Task: estimate the PET-OMAD-S (machine-learned potential) result for VW<sub>3</sub> (space group Cmmm, #65) (+1.6% equibiaxial strain in (010)).
Answer: E<sub>strain</sub> 9.291 meV per atom and average in-plane stress (tensile positive) 6.028 GPa

Q: What does a learned potential give for Na<sub>2</sub>O<sub>3</sub>Si (space group Cmc2<sub>1</sub>, #36)?
A: The energy above this phase of the lowest-lying other polymorph found by crystal structure prediction (both optimised with a machine-learned force field) is 34 meV per atom.

Task: estimate the DFT (r2SCAN) result for Na2PdSe2 (space group Immm).
Answer: volumetric mass density 4.62 g/cm^3, E<sub>hull</sub> (compound itself excluded from the hull) 14 meV per atom and atomization energy per atom 3.20 eV per atom

Q: What does DFT (LDA) give for C<sub>2</sub>HfTa (space group P-3m1, #164)?
A: The near-Fermi-level density of states (DOS, window half-width ≈ 0.2 eV) is 0.293 states/eV per atom and the ⟨v<sub>F</sub>⟩ is 5.885 10⁵ m/s.

Q: What does DFT (PBE) give for AsHf<sub>2</sub>RbS<sub>3</sub> (space group Pm, #6)?
A: The volumetric mass density is 5.11 g/cm^3, the E<sub>hull</sub> (compound itself excluded from the hull) is -58 meV per atom and the atomization energy per atom is 5.04 eV per atom.

Task: estimate the hybrid DFT (HSE06) result for BeCsO<sub>4</sub>P (space group F-43m, #216).
Answer: calculated min. direct gap 7.45 eV, volumetric mass density 3.95 g/cm^3 and E<sub>hull</sub> (compound itself excluded from the hull) 73 meV per atom

Task: estimate the r2SCAN+rVV10 result for RbZnSb (space group P63/mmc).
Answer: shear modulus 21 GPa and Young's modulus of elasticity 51 GPa

Task: estimate the r2SCAN+U result for Cd2CoFeO6 (space group P21/c).
Answer: volumetric mass density 6.88 g/cm^3 and E<sub>hull</sub> (compound itself excluded from the hull) 127 meV per atom

Q: What does DFT (PBEsol) give for Hf2Ge (space group I4/mcm) (remark: doubtful: the k-mesh, or the interpolation on it, may be too coarse)?
A: The near-Fermi-level density of states (DOS, window half-width ≈ 0.2 eV) is 0.388 states/eV per atom.

Q: What does DFT (r2SCAN) give for Cl<sub>6</sub>GeLaTl (space group P3, #143)?
A: The ion-clamped dielectric constant is 4.13.

Task: estimate the r2SCAN+rVV10 result for AuAlSi (space group F-43m).
Answer: volume 18 Å3/atom

Q: What does time-dependent LDA give for BBeW<sub>2</sub> (space group Amm2, #38)?
A: The main EELS peak energy (TDDFT) is 25.6 eV.

Q: What does vdW-DF-cx give for MgO (space group Fm-3m, #225) (-1.5% equibiaxial strain in (001))?
A: The volume is 9 Å3/atom.
In experiments on unstrained MgO (Fm-3m), the volume is 9.33 Å³/atom (diffraction).

Task: estimate the DFT (r2SCAN) result for KBaTa2O6 (space group P4/mmm).
Answer: volumetric mass density 7.96 g/cm^3, atomization energy per atom 6.65 eV per atom and total density of states (TDOS) at E<sub>F</sub> 0.181 per eV per atom

Q: What does PET-MAD-S 1.6 (machine-learned potential) give for B<sub>3</sub>N<sub>2</sub>P (space group I-4m2, #119)?
A: The lowest ω<sub>opt</sub>(Γ) (< 0 if imaginary) is 373.9 cm⁻¹.

Q: What does DFT (r2SCAN) give for Fe2NiIrPt (space group Imm2)?
A: The calculated band gap E<sub>g</sub> is 0.0 eV.

Q: What does DFT (PBEsol) give for AlB2N2P (space group I-4m2) (-3.6% uniaxial strain along [100], other dimensions held)?
A: The average electron effective mass is 0.31 m_0.

Task: estimate the DFT (PBE) result for La<sub>2</sub>O<sub>6</sub>W (space group I-42m, #121).
Answer: volumetric mass density 6.08 g/cm^3, E<sub>hull</sub> (compound itself excluded from the hull) 74 meV per atom and atomization energy per atom 6.91 eV per atom

Task: estimate the DFT (PBEsol) result for B<sub>2</sub>PSb (space group R3m, #160) (uniaxially strained by -1.5% along [0001]).
Answer: volume 14 Å3/atom

Q: What does r2SCAN+rVV10 give for Gd<sub>2</sub>S<sub>2</sub>Te (space group Immm, #71)?
A: The maximum local magnetic moment is 6.97 Bohr magnetons, the μ<sub>0M</sub> is 0.00 T and the energy gain of the FM state over the most stable alternative spin configuration is -6 meV per magnetic atom.

Task: estimate the DFT (PBEsol) result for beta-NiZn (space group Pm-3m, #221).
Answer: volumetric mass density 8.978 g/cm^3, ⟨d<sub>NN</sub>⟩ 2.461 Å, unit-cell edge length a 2.842 Å and average Zn-site bond length (8 nearest neighbors) 2.461 Å
Experimentally, it has a = 2.908 Å (β, B2).

Task: estimate the HSE06@PBE result for N<sub>O</sub> in BeO (space group P4<sub>2</sub>/mnm, #136) (with 6.25% nitrogen).
Answer: calculated maximum gap around the Fermi energy 5.570 eV, calculated HOMO-LUMO gap 2.677 eV, net magnetic moment of the simulation cell (spin only) 1 Bohr magnetons and largest on-site spin moment 0.255 Bohr magnetons
Experiment gives undoped BeO (wurtzite, P63mc) a band gap of 10.6 eV.

Task: estimate the DFT (PBEsol) result for antifluorite Rb2S (space group Fm-3m) (at 6 GPa).
Answer: lowest ω<sub>opt</sub>(Γ) (< 0 if imaginary) 109.3 cm⁻¹, average high-frequency dielectric constant 3.493, directionally averaged long-wavelength refractive index 1.869 and linear birefringence (e-ray index minus o-ray index) 0.000

Task: estimate the PET-OMat-S (machine-learned potential) result for YAuGa (space group P63/mmc).
Answer: Voigt–Reuss–Hill shear modulus 41.24 GPa, E<sub>Hill</sub> 106.2 GPa, Hill-averaged Poisson ratio 0.288, polycrystalline longitudinal sound velocity 3.855 km s⁻¹, polycrystalline shear wave velocity 2.103 km s⁻¹ and θ<sub>D</sub> from the mean sound velocity 252.7 K